DFT results

Ba2Cu2CoO2S2 (I4/mmm) was studied in r²SCAN (remark: In frozen waves, with the same functional and other k-points, the mode nearest to the one at 293 cm⁻¹ lies at 311, so that frequency is doubtful), where its linear strain along a (%) per 1% increase in volume equals 0.25 and its Δc/c_0 in percent at a ΔV/V_0 of 1% equals 0.51.

Ag1 Cu1 Fr2 Te4 Ti1 (C222) was studied in GGA-PBEsol, where its frequency of the lowest Γ-point optical mode (negative values denote imaginary frequencies) equals 29.88 cm-1.

Measurements on RhGa (Pm-3m) find a formation enthalpy of -146 kJ/mol (by direct synthesis calorimetry). Within GGA-PBE, B2 RhGa is found to have a ΔH_f of -0.66 eV atom⁻¹.

Y2S2BrI (Pmm2) (on the lattice of Sc2S2BrI) was studied in HSE06+D3(BJ) (remark: without LO-TO splitting), where its highest optical phonon frequency at Γ equals 417 cm-1.

Within r²SCAN+rVV10, As1 Ba3 Pd6 Sb2 (P-3m1) is found to have a 5p-projected electron count per Sb site in the occupied bands of 4.1, an antimony 5p band centre (filled states only, Fermi level at zero) of -2.27 eV, a 4s-projected electron count per As site in the occupied bands of 1.5, an arsenic 4s band centre (filled states only, Fermi level at zero) of -12.27 eV, a 4p-projected electron count per As site in the occupied bands of 3.7 and an arsenic 4p band centre (filled states only, Fermi level at zero) of -4.22 eV.

Within r²SCAN, Cr1 O5 Pa1 (C2) is found to have a 3d-projected electron count per Cr site in the occupied bands of 3.9, an occupied Cr 3d band centre relative to the VBM of -3.79 eV, a 6d-projected electron count per Pa site in the occupied bands of 1.5, an occupied Pa 6d band centre relative to the VBM of -3.79 eV, a 5f-projected electron count per Pa site in the occupied bands of 1.4 and an occupied Pa 5f band centre relative to the VBM of -2.45 eV.

As measured, Ca1 O4 Rh2 (Pnma) has a volume of 10.48 Å³/atom (diffraction). Within r²SCAN, Ca1 O4 Rh2 (Pnma) is found to have a volume of 10.8 Å^3/atom.

Within r²SCAN+rVV10, copper(II) hydrogen selenite (P21/c) is found to have a Cu-projected mean phonon frequency of 206 cm-1, a H-projected mean phonon frequency of 1590 cm-1, a Se-projected mean phonon frequency of 242 cm-1 and an O-projected mean phonon frequency of 437 cm-1.

O7 Pb1 Ti3 (P21/m) (uniaxial [100] strain of -3%, laterally clamped) was studied in GGA-PBEsol, where its energy relative to the unstrained structure equals 8.329 meV atom⁻¹ and its σ (uniaxial, tension positive) equals -7.394 GPa.

Within DFT-LDA, Ag1 Zn1 Zr1 (P-6m2) (remark: doubtful) is found to have a density of electronic states g(E) within roughly 0.2 eV on either side of the Fermi level of 0.549 states/eV per atom.

Within HSE, Co2SnGe2 (P-3m1) is found to have a frequency of the lowest Γ-point optical mode (negative values denote imaginary frequencies) of 52.71 cm-1.

Within r²SCAN, Ga1 Ge2 Na5 (P21/m) is found to have a calculated density of 2.62 g/cm^3, a decomposition energy (negative if stable) of -32 meV atom⁻¹ and an energy of cohesion of 2.20 eV atom⁻¹.